Calculated properties

Task: estimate the r2SCAN+rVV10, for the best-conducting or the mean polarisation result for tetragonal Ba4 Sb1 Sn1 (space group I41/amd).
Answer: photon energy at which the interband ε_2 reaches 1 for the best-conducting or the mean polarization 0.90 eV and energy of the first plasmon for the polarisation of highest conductivity or averaged over polarisations 0.59 eV

Task: estimate the DFT-r2SCAN result for KCaSiO3(OH) (space group P21).
Answer: m_e* 0.52 m_0

Task: estimate the r2SCAN+rVV10 result for monoclinic NbAs2(001) on orthorhombic Y3TaO7(110).
Answer: minimum distance across the interface d_min 1.93 Å and interfacial dipole 0.80 eV

Task: estimate the DFT-r2SCAN result for orthorhombic Al2 Au5 Sr1 (space group Immm).
Answer: magnitude of e²qQ/h at the Al site 9.72 MHz and position of the highest-frequency peak in the aluminum NQR spectrum 2.74 MHz

Task: estimate the r2SCAN+rVV10 result for orthorhombic Sb1 Te3 Y4 (space group Cmmm).
Answer: mean Bader atomic volume of yttrium 17.2 Å^3, mean Bader atomic volume of antimony 41.4 Å^3 and mean Bader atomic volume of tellurium 41.0 Å^3

Q: What does r2SCAN shifted to the HSE06 gap give for rhombohedral F6 Sn1 Sr1 (space group R-3m)?
A: The refractive index at 589 nm (E ⊥ c) is 1.48 and the c-axis refractive index at 589 nm is 1.51.

Q: What does HISS give for the (110) surface of SrZrPt2 (space group P4/mmm) (9.6 Å film)?
A: The electronic density of states near the Fermi level (within about 0.2 eV) is 0.473 states/eV per atom.

Task: estimate the r2SCAN+rVV10 shifted to the HSE06 gap result for tetragonal Ba1 Na2 S7 U2 (space group I4/mmm).
Answer: long-wavelength index of refraction 2.59, optical permittivity ε_opt 6.68, refractive index n (λ = 589 nm) 3.53, birefringence Δn at long wavelengths 0.015, optical anisotropy Δn (589 nm) 0.654 and threshold energy for direct absorption of 1 per micrometer 2.03 eV

Task: estimate the DFT-HSE06 result for Au8Ag3 (space group C2/m).
Answer: computed band gap E_g 0.00 eV

Task: estimate the r2SCAN+rVV10 result for amorphous Ge23In12Se65 (remark: a learned potential made the glass).
Answer: average Born dynamical charge of germanium 2.44 e, average Born dynamical charge of indium 2.78 e and average Born dynamical charge of selenium -1.38 e

Task: estimate the r2SCAN+U+rVV10 result for monoclinic Cl6 Cs1 Fe2 Tl1 (space group C2/c).
Answer: cesium electric field gradient (V_zz) 6.39 ×10²¹ V/m², EFG asymmetry (Cs) 0.10, magnitude of e²qQ/h at the Cs site 0.530 MHz, position of the highest-frequency peak in the cesium NQR spectrum 0.113 MHz, thallium electric field gradient (V_zz) -7.00 ×10²¹ V/m² and EFG asymmetry (Tl) 0.22

Task: estimate the r2SCAN+rVV10 result for amorphous Si0.42C0.58 (2.608 g/cm3) (remark: a learned potential made the glass).
Answer: electronic dielectric constant ε_el 8.73 and ε(0) 14.4

Q: What does DFT-r2SCAN give for orthorhombic C1 Co2 La2 Sn1 (space group Immm)?
A: The C44 is 13.6 GPa, the C55 is 29.5 GPa and the C66 is 32.0 GPa.

Task: estimate the DFT-r2SCAN result for Ac2Pu2O7 (space group Fd-3m).
Answer: effective density of states at the valence band edge at room temperature 7.4e+20 cm^-3, spacing between the uppermost valence band and the next one of like spin 0.00 eV and magnitude of the VBM offset between spin channels 0.33 eV

Task: estimate the DFT-r2SCAN result for orthorhombic Nb1 O3 Sr1 (space group Cmcm).
Answer: DOS(E_F) 0.21 per eV per atom

Task: estimate the r2SCAN+U result for monoclinic Bi1 Fe1 O5 Zn1 (space group P21/c).
Answer: largest spin magnetic moment in an atom-centered sphere 3.87 Bohr magnetons, mean spin-splitting energy over the uppermost 1 eV of the occupied bands 0.021 eV and average spin splitting within 1 eV above the conduction band minimum 0.049 eV

Q: What does DFT-r2SCAN give for PtAu2Zn8 (space group C2/m)?
A: The Drude plasma energy ħΩ_p is 7.19 eV, the root-mean-square Fermi velocity is 10.3 ×10⁵ m/s, the product of electrical resistivity ρ and carrier mean free path λ is 10.4 ×10⁻¹⁶ Ω m², the smallest intraband plasma frequency is 6.33 eV, the maximum plasma frequency is 7.98 eV and the product of resistivity and electron mean free path along the most favourable axis is 8.85 ×10⁻¹⁶ Ω m².

Task: estimate the DFT-PBEsol result for Ruddlesden-Popper Ba2ZrO4 (space group I4/mmm) (9 GPa).
Answer: atomic volume 15.5 Å3/atom
When Ba2ZrO4 (I4/mmm) at ambient pressure is measured, the volume is 17.16 Å³/atom (diffraction).

Task: estimate the DFT-r2SCAN result for a (101) slab of tetragonal B2 Co2 La3 N3 (space group I4/mmm) (outermost layer a half layer of N, subsurface La and Co).
Answer: half the trace of the surface stress tensor (tensile positive) -0.8 N/m

Q: What does DFT-r2SCAN give for hcp Re (space group P63/mmc)?
A: The intraband plasma frequency Ω_p is 7.7 eV, the Fermi-surface rms of the electron group velocity is 0.69 ×10⁶ m/s, the sum of the spin-up and spin-down DOS at the Fermi energy is 0.70 per eV per atom, the λ_ep is 0.83, the transport electron-phonon coupling constant is 0.80 and the phonon energy at which the cumulative transport electron-phonon coupling reaches half its total is 15 meV.
In the lab, it shows an electron–phonon coupling constant of 0.46 (by McMillan's formula).

Task: estimate the DFT-r2SCAN result for hexagonal In1 N2 S1 Ti4 (space group P-6m2).
Answer: N 2p electron count per atom (filled states) 4.1, centre of gravity of the occupied N 2p states with respect to the Fermi energy -5.65 eV, S 3p electron count per atom (filled states) 4.6 and centre of gravity of the occupied S 3p states with respect to the Fermi energy -5.60 eV

Task: estimate the DFT-r2SCAN result for cubic Ir1 P1 Te1 (space group P213) (remark: signs depend on the cell's orientation).
Answer: piezoelectric stress constant (e14) 0.17 C/m²

Q: What does HSE06 + spin-orbit coupling give for valence-band holes in trigonal Pt2 Se3 Tl1 (space group P-3m1)?
A: The peak thermoelectric power factor per relaxation time at room temperature for a thermopower magnitude of 100 μV/K or more is 17 ×10¹⁰ W/(m K² s).

Task: estimate the r2SCAN + spin-orbit coupling result for monoclinic P7 Y1 (space group P21/c) (remark: The undoped crystal's own electrons and holes change the coefficient by 10 μV/K or more up to 10¹⁸ per cm³ at 600 K and up to 10¹⁹ at 900 K, and the second set's often at heavier doping and lower temperature too. Those values, of which some even have their sign reversed, hang on the gap, and on giving electrons and holes the same relaxation time. r2SCAN usually makes a gap too narrow. HSE06 gives these bands a gap of 1.14 eV).
Answer: intrinsic thermopower at 600 K -64 μV K⁻¹ and intrinsic thermopower at 900 K -106 μV K⁻¹

Q: What does DFT-r2SCAN give for tetragonal Ir2 Ni1 Pt1 (space group P4mm)?
A: The density of states at the Fermi level with spin-orbit coupling is 0.97 per eV per atom and the cohesive energy per atom with spin-orbit coupling (SOC) is 5.62 eV per atom.

Task: estimate the DFT-r2SCAN result for AlSnP14 (space group Pnma).
Answer: DOS(E_F) 0.26 per eV per atom

Task: estimate the DFT-r2SCAN result for orthorhombic Ru1 Sb1 Y1 (space group Pnma).
Answer: antimony electric field gradient (V_zz) 5.57 ×10²¹ V/m², EFG asymmetry (Sb) 0.27, magnitude of e²qQ/h at the Sb site 73.2 MHz and position of the highest-frequency peak in the antimony NQR spectrum 21.6 MHz

Q: What does RPA@r2SCAN give for tetragonal B2 Co1 Ni1 Sc1 (space group I-4m2)?
A: The formation energy is -0.55 eV per atom.

Task: estimate the DFT-r2SCAN result for a (311) slab of cubic Hf1 Zn2 Zr1 (space group Fm-3m).
Answer: specific surface energy 2.04 J m⁻²

Q: What does r2SCAN+D3 give for amorphous Ga9Ge32Se59 (remark: a learned potential made the glass)?
A: The formation energy E_f is -0.265 eV per atom.

Q: What does DFT-r2SCAN give for ScRhCuIn (space group F-43m)?
A: The unscreened intraband plasma energy is 5.56 eV, the energy of the lowest-lying plasmon is 12.94 eV, the −ε′/ε″ (633 nm) is 0.15, the solar absorptance at zero transmittance is 42 %, the luminous transmittance T_lum for a 10 nm thin film is 40 % and the mean imaginary part of the interband dielectric function from 800 to 2500 nm is 25.

Task: estimate the EAM (force field) result for tetragonal Ag4 Al1 Cu3 (space group I4/mmm) (remark: without LO-TO splitting).
Answer: highest optical phonon frequency at Γ 263 cm^-1